First-principles data

formula  space group  case  functional  remark  result  expt.
AuSi3Sr  I4mm, no. 107  -  B3LYP  -  a-axis lattice constant 4.471 Å; c 10.216 Å  a = 4.409, c = 9.947 Å
Ag7Cu3  C2/m, no. 12  under 4 GPa  r2SCAN meta-GGA  -  a-axis lattice constant 9.475 Å; b lattice parameter 2.855 Å; c 11.24 Å; mass density 10.42 g/cm³; mean nearest-neighbour distance 2.654 Å; shortest Ag–neighbor distance in the first coordination shell 2.589 Å  -
dizirconium silicide  I4/mcm, no. 140  Nb on the Si site, 1 of 8 replaced  r2SCAN meta-GGA  -  a-axis lattice constant 6.627 Å; c 5.390 Å; average distance from the impurity site to the 10 nearest atoms 2.847 Å; lattice volume change on a per-atom basis 1.675 %  -
spinel CdS4Tm2  -  -  LAK  -  a-axis lattice constant 11.219 Å  a = 11.1 Å (spinel)
Pb4SnSe2Te3  R-3m  +0.75% biaxial strain in the (0001) plane  HSE06 hybrid DFT  -  a-axis lattice constant 4.518 Å; c 54.52 Å; mass density 7.691 g/cm³; mean nearest-neighbour distance 3.162 Å; shortest Sn–neighbor distance in the first coordination shell 3.069 Å; longest center-to-vertex distance in the Sn coordination polyhedron 3.069 Å  -
Ga5Ni  I4/mcm, no. 140  Pt on the Ni site, 1 of 4 replaced  r2SCAN meta-GGA  -  a-axis lattice constant 6.314 Å; c 9.687 Å; average distance from the impurity site to the 10 nearest atoms 2.647 Å; lattice volume change on a per-atom basis 2.272 %  -
Pd5V4  I4/mmm, no. 139  -  r2SCAN meta-GGA  -  a-axis lattice constant 8.312 Å; c 3.667 Å; mass density 9.645 g/cm³; mean nearest-neighbour distance 2.648 Å; smallest interatomic separation 2.622 Å  -
CdHg2Te3  Pm, no. 6  Zn on the Cd site (site 1 of 2), 1 of 4 replaced  r2SCAN meta-GGA  -  a-axis lattice constant 7.994 Å; b lattice parameter 4.621 Å; c 11.31 Å; average distance from the impurity site to the 4 nearest atoms 2.688 Å; lattice volume change on a per-atom basis -1.774 %  -
lutetium phosphate  P4/nbm, no. 125  -  r2SCAN meta-GGA  -  a-axis lattice constant 5.353 Å; c 4.364 Å; mass density 7.169 g/cm³; mean nearest-neighbour distance 1.685 Å; average distance from P to its 4 nearest neighbors 1.554 Å  LuPO4 (I41/amd): density = 6.5 g/cm³ (single crystal, Ce-activated)
uranium disilicide  I41/amd, no. 141  -  GGA-PBE  -  a-axis lattice constant 3.901 Å; c 14.185 Å  a = 3.922, c = 14.154 Å (diffraction)
CoIrZr2  P4/mmm, no. 123  Nb on the Zr site, 1 of 16 replaced  r2SCAN meta-GGA  not the ground state  a-axis lattice constant 4.570 Å; c 3.299 Å; average distance from the impurity site to the 8 nearest atoms 2.781 Å; lattice volume change on a per-atom basis -0.639 %  -
Ba2YInSe5  Cmc21  -  HSE06+D3  -  a-axis lattice constant 4.216 Å; b lattice parameter 18.430 Å; c 13.142 Å  a = 4.252, b = 18.74, c = 13.271 Å (153 K, diffraction, on the paper's own axes)